formula, source, unit cell volume [Å³]
"Na4UCr3O14 (P-1, Z = 2, diffraction)", measured, 639.2
"Tl2Au4S3 (Pmmn, 18 atoms per cell, diffraction)", measured, 419.4
"Sr2ZnGe2O7 (P-421m, 24 atoms per cell, diffraction)", measured, 356.2
"CoAs (Cmcm, 8 atoms per cell, diffraction)", measured, 107.4
"Ti2O3 (R-3c, hexagonal axes, Z = 6, diffraction)", measured, 315.8
"C10H10Br4I2N2O2U (P-1, 31 atoms per cell, 293 K, diffraction)", measured, 520.4
"UO3 (UO3(I), hexagonal, P-3m1, Z = 1, X-ray diffraction)", measured, 56.58
"Y8CoIn3 (P63mc, Z = 2, X-ray powder diffraction)", measured, 652.3
"LaAlO3 (Pm-3m, Z = 1, diffraction)", measured, 55.56
"Rb2MnF6 (P63mc, 18 atoms per cell, diffraction)", measured, 282.1
"Fe2P (P-62m, 9 atoms per cell)", measured, 103.3
"YI3 (trigonal, R-3, hexagonal axes, Z = 6)", measured, 1015